Simulation summary

[HSE06@PBE] cubic CdSe (#216), (001) plane strained biaxially by +1.6%: calculated bandgap = 1.27 eV [experimental value: unstrained CdSe (zincblende, F-43m): band gap 1.7 eV (300 K)]
[r²SCAN] Li4Mg2AlSi (P-4m2): net magnetic moment μ = 0.00 Bohr magnetons per atom
[r2SCAN+U] GaMo2O6 (Pc): volumetric mass density = 6.05 g/cm^3
[r²SCAN] KRhSn3 (Pm-3m): V/N = 28.3 Å³ per atom
[r2SCAN+rVV10] BaGe6 (#63): V/N = 22.7 Å³ per atom [experimental value: volume 22.73 Å³/atom (293 K, diffraction)]
[r2SCAN+U+rVV10] VFeO3 (#148): volumetric mass density = 5.11 g/cm^3, formation energy with respect to competing phases = -5 meV atom⁻¹
[GGA-PBE] Ga3Th2 (#63): V/N = 23.9 Å³ per atom
[r²SCAN] Ga2SeS, sheet (remark: doubtful): ionisation energy = 5.74 eV